DFT results

Formula	Space group	System	Method	Remark	Result	experiment
zincblende magnesium selenide	-	-	r2SCAN+rVV10	-	largest coupling of a longitudinal thickness vibration 1.6 %; largest longitudinal piezoelectric strain coefficient 5.5 pC/N; largest longitudinal piezoelectric stress coefficient 0.28 C/m²; largest transverse coefficient e31,f of a clamped film 0.25 C/m²; largest longitudinal piezoelectric voltage coefficient 90.1 mV m/N; largest harvesting figure e31,f²/ε 1.1 GPa	-
TlCuZrS3	Cmcm	-	HSE06 hybrid DFT	-	net moment 0.0 μB per atom	-
NiCu2Zn	P4/mmm	-	PET-OMAD-S (machine-learned potential)	-	volume 11 Å³ per atom	volume = 12.01 Å³/atom (diffraction)
romarchite (stannous oxide)	-	sheet, 3-layer-thick film	DFT-LDA	-	cleavage energy 0.5 J/m²	-
Co4F15	P2/m	-	r2SCAN+U	-	volume 16 Å³ per atom	-
Hf2PdH2	I4/mmm	-	r2SCAN meta-GGA	-	density 12.40 g/cm³; energy above competing phases 51 meV/atom; cohesive energy 4.85 eV/atom; states at Fermi level 0.71 per eV per atom	-
zinc-blende AlP	F-43m	+0.8% biaxial strain in the (110) plane	DFT-LDA	-	lowest optical phonon at the zone centre (negative if imaginary) 436.4 cm⁻¹	-
yttrium disilicide	R-3m	-	GGA-PBEsol	-	energy of formation -0.6 eV per atom	-
Heusler NbRu2Al	-	-	DFT-LDA	-	energy of formation -0.6 eV per atom	-
TiRe2O6	C2/m	-	r2SCAN linear response	-	magnon speed by linear response 127.3 km/s	-
Sm2Mg3Cd	P4/mmm	-	r2SCAN meta-GGA	4f moments left out	largest atomic moment 0.13 μB; magnetisation 0.04 T; size of the spin polarisation at Fermi level 13 %; lead of parallel spins over the best other order 11 meV per magnetic atom	-
rocksalt lead(II) selenide	Fm-3m	(001) slab, slab thickness = 15.2 Å	RPBE	-	surface electron affinity 3.5 eV	PbSe (Fm-3m): surface electron affinity = 4.2 eV
Rh2CuAl	Pmm2	-	r2SCAN meta-GGA	without LO-TO splitting	top optical phonon 328 cm⁻¹	-
CaAu2Si2	I4/mmm	-	r2SCAN meta-GGA	-	resistivity at 300 K 13 μΩ cm	-
Ta	Im-3m	-	r2SCAN meta-GGA	-	electron-phonon coupling constant λ 1.018; electrons' mean free path at 300 K 3.362 nm	electron–phonon coupling constant = 0.69 (tunnelling)
copper	Fm-3m	under 4.5 GPa	PW91	-	calculated band gap 0.0 eV	Cu (Fm-3m) at ambient pressure: band gap = 0 eV (a metal, no gap)
ScCoSi	Pnma	-	r2SCAN meta-GGA	-	volume 14 Å³ per atom	-
CdS	P63/mmc	-	DFT-LDA	-	calculated smallest direct gap 0.405 eV	CdS (P63mc): band gap = 2.42 eV (bulk)
Ir2MnGe	Fm-3m	-	r2SCAN meta-GGA	-	density 15.15 g/cm³; cohesive energy 5.65 eV/atom	-
BaFe2P2	I4/mmm	-	PET-OMAD-S (machine-learned potential)	-	elastic constant C44 52.20 GPa; Poisson's ratio (Hill average) 0.220; longitudinal speed of sound in a polycrystal 5.011 km/s; transverse speed of sound in a polycrystal 3.004 km/s; elastic Debye temperature 382.8 K	-
Hg3AsF6	P-31m	-	r2SCAN+rVV10	-	density 8.26 g/cm³; energy above competing phases 14 meV/atom; cohesive energy 2.79 eV/atom; states at Fermi level 0.08 per eV per atom	-
SnGeC14	Amm2	-	SevenNet-0 (machine-learned potential)	-	lowest optical phonon at the zone centre (negative if imaginary) 162.3 cm⁻¹	-
AgSrScSe3	Cmcm	-	r2SCAN+rVV10	-	volume 24 Å³ per atom	-
CsSrSb	P4/nmm	-	GGA-PBE	-	volume 49 Å³ per atom	-
Rb4ZnFe2GeS8	P2	-	r2SCAN meta-GGA	-	energy of formation -1.1 eV per atom	-
Li2SnSiS4	I-42m	-	r2SCAN+rVV10	-	density 3.06 g/cm³; energy above competing phases 25 meV/atom; cohesive energy 3.99 eV/atom	-
LuCd2	P6/mmm	-	PBEsol with the coupling to phonons	-	Sommerfeld coefficient γ 5.76 mJ/(mol K²)	-
RuCuTi2	P4/mmm	with the lattice vectors of RuCuAl2	MACE-MPA-0 (machine-learned potential)	without LO-TO splitting	top optical phonon 307 cm⁻¹	-
selenium(II) bromide	Pbcn	-	r2SCAN+D4	-	net moment 0.0 μB per atom	-
Y(CO3)(OH)	Fdd2	-	r2SCAN meta-GGA	-	volume 10 Å³ per atom	-
cubic Laves phase Au2Bi	-	-	PET-OMAD-S (machine-learned potential)	-	longitudinal speed of sound in a polycrystal 3.095 km/s; transverse speed of sound in a polycrystal 1.254 km/s; elastic Debye temperature 153.7 K	Debye temperature = 153 K (cubic Laves phase, single crystal, calorimetric, low-temperature heat capacity)
half-Heusler ScNiSb	F-43m	+2.25% biaxial strain in the (001) plane, other dimensions held	GGA-PBEsol	-	energy relative to the unstrained cell 14.84 meV/atom; mean in-plane stress, positive in tension 5.598 GPa	-